{"formula": "tvalchrelidzeite (Hg3SbAsS3)", "xc": "r²SCAN+rVV10", "number of 5d electrons per mercury atom in filled states": 9.9, "occupied Hg 5d band center relative to the valence band maximum [eV]": -6.61, "number of 5s electrons per antimony atom in filled states": 1.8, "occupied Sb 5s band center relative to the valence band maximum [eV]": -8.44, "number of 5p electrons per antimony atom in filled states": 2.5, "number of 4s electrons per arsenic atom in filled states": 1.9}
{"formula": "CuAlF5", "sg": "Immm, no. 71", "xc": "r²SCAN", "E above hull [meV per atom]": 50, "E_coh [eV per atom]": 4.64, "ρ [g/cm³]": 3.88}
{"formula": "In3S4", "sg": "Fd-3m", "xc": "isotropic Eliashberg theory in PBEsol", "superconducting transition temperature from isotropic Eliashberg theory [K]": 9.8}
{"formula": "Cs3RbZn2Sn2", "sg": "Pm, no. 6", "xc": "r²SCAN", "number of 5s electrons per tin atom in filled states": 1.7, "occupied Sn 5s band center relative to the valence band maximum [eV]": -6.46, "number of 5p electrons per tin atom in filled states": 4.0, "occupied Sn 5p band center relative to the valence band maximum [eV]": -1.09}
{"formula": "Hf3Ti2S10", "case": "Cl substitutional on S (ClS) (site 3 of 5) in a sheet, sublattice concentration 1/20", "xc": "vdW-DF", "work function [eV]": 5.49}
{"formula": "ZnS", "sg": "P3m1, no. 156", "case": "interstitial Zn (Zn_i)", "xc": "DD-RSH-CAM", "remark": "further charges may be stable", "(2+/+) double donor level above the valence band [eV]": 2.73, "(2+/+) double donor level below the conduction band [eV]": 1.37, "(+/0) donor level above the valence band [eV]": 2.97, "(+/0) donor level below the conduction band [eV]": 1.12}
{"formula": "Sr2CuN2", "sg": "I4/mmm, no. 139", "xc": "r²SCAN", "bulk elastic modulus [GPa]": 75}
{"formula": "cubic Mg2Si", "case": "T = 600 K", "xc": "r²SCAN", "heat-carrier mean free path (median) [nm]": 12, "median vg (heat carriers) [km/s]": 4.2, "median τ of heat-carrying phonons [ps]": 2.4}
{"formula": "Sc2GeTe4", "sg": "C2/m, no. 12", "xc": "DD-r²SCANH with spin-orbit coupling", "Eg^dir − Eg (DD-r2SCANH) [eV]": 0.06}
{"formula": "Al2GeTe", "sg": "I-42d, no. 122", "case": "pressurized to 4 GPa", "xc": "r²SCAN", "elastic modulus C33 [GPa]": 105.8, "elastic modulus C44 [GPa]": 44.39, "Poisson's ratio (Voigt–Reuss–Hill average)": 0.297, "vL (polycrystal) [km/s]": 5.304, "vt (polycrystal) [km/s]": 2.848, "elastic Debye temperature θD [K]": 323.4}
{"formula": "LaLuSc2O6", "sg": "Pmc21", "xc": "r²SCAN", "rigidity modulus [GPa]": 84, "Young modulus [GPa]": 216}
{"formula": "NiTiO3", "sg": "R32, no. 155", "xc": "r²SCAN", "remark": "not the ground state", "volume per atom [Å³ per atom]": 10.0, "lab value": "NiTiO3 (R-3): volume = 10.11 Å³/atom (diffraction)"}
{"formula": "Pr3Pd6Sb5", "sg": "Pmmn, no. 59", "case": "121Sb Mössbauer resonance", "xc": "r²SCAN", "average Mössbauer isomer shift (IS) referenced to InSb [mm/s]": 1.29}
{"formula": "CoPtCu10", "sg": "C2/m", "xc": "PBEsol", "volume per atom [Å³ per atom]": 11.6}
{"formula": "CdZn4O5", "sg": "I-4m2, no. 119", "case": "Li substitutional on Cd (LiCd)", "xc": "DD-RSH-CAM", "remark": "further charges may be stable", "(0/-) acceptor level above the valence band [eV]": 1.17, "(0/-) acceptor level below the conduction band [eV]": 1.74}
{"formula": "Ag2GaBO4", "sg": "I-4", "xc": "r²SCAN", "C11 [GPa]": 218, "C12 [GPa]": 126, "C13 [GPa]": 136, "C33 [GPa]": 165, "C44 [GPa]": 33.5, "C66 [GPa]": 36.0}